Simulation summary

- BaMn2NP (Cmcm): DFT (PBEsol) (remark: not the ground state) volume 14.5 Å³ per atom
- YRh2PdGa4 (R-3m): r2SCAN meta-GGA wavelength (dip in reflectance) 420 nm, reflectance (dip in reflectance) 41 %
- zircon-type yttrium vanadate: GW (G0W0@r2SCAN) calculated band gap 5.11 eV [measured: band gap 3.78 eV (optical absorption)]
- YMgZr2 (P4mm): r2SCAN meta-GGA formation energy 0.05 eV per atom
- Na2TlAs (P21/m), (010) surface, 9.1 Å film: DFT (PBEsol) surface energy 0.41 J/m²
- WMo2Te2Se2S2 (P3m1): r2SCAN+rVV10 mean Bader charge (W) 1.50 e, mean Bader charge (Mo) 0.83 e, mean Bader charge (Te) -0.28 e, mean Bader charge (Se) -0.54 e, mean Bader charge (S) -0.76 e
- GaAlO3 (Pna2_1), Al-on-Ga antisite, Wyckoff position 4a at (0.18, 0.84, 0.19), chemical potentials most favourable to the defect: r2SCAN with HSE06 band edges (remark: Its formation energy is below zero at every Fermi level, so either the crystal takes up this defect in bulk, or a competing phase that would limit it isn't listed) formation energy with Fermi level at valence band top (charge 0) -0.16 eV
- CaRh3C (Pm-3m): r2SCAN meta-GGA (remark: metallic, and in good metals electrons carry most of the heat) bulk over shear modulus 2.27, longitudinal sound speed 5.90 km/s, transverse sound speed 3.11 km/s, mean sound speed 3.47 km/s, Debye temperature 428 K, minimum lattice thermal conductivity 1.2 W/(m K)
- Mg2ZnCdPt2O8 (Imm2): HSE06 hybrid DFT (remark: without LO-TO splitting) highest zone-center phonon frequency 699 cm⁻¹
- MoCuAl2 (P4/mmm): PBEsol+DMFT calculated band gap 0.00 eV
- UWN4 (P4/mmm), ε_biax = +0.5% in the (001) plane: HSE06 hybrid DFT volume 10.8 Å³ per atom
- Bi2MnF8 (C2/m): r2SCAN + spin-orbit coupling magnetic anisotropy constant 0.088 MJ/m³, magnetic anisotropy energy 0.074 meV per magnetic atom
- Pd2B in contact with Si(001): r2SCAN meta-GGA interface energy 0.04 J/m²
- AgCoIO6 (C2): r2SCAN meta-GGA energy above hull 9 meV/atom, cohesive energy 3.42 eV/atom, density 6.14 g/cm³, formation energy with spin-orbit coupling -0.537 eV/atom
- BaSr2RhIn (P4/mmm): r2SCAN meta-GGA net magnetic moment 0.17 μB per atom
- C9H10ClCuNO3P (P-1): r2SCAN+rVV10 quadrupole coupling size (Cl) 9.34 MHz, highest NQR line (Cl) 4.79 MHz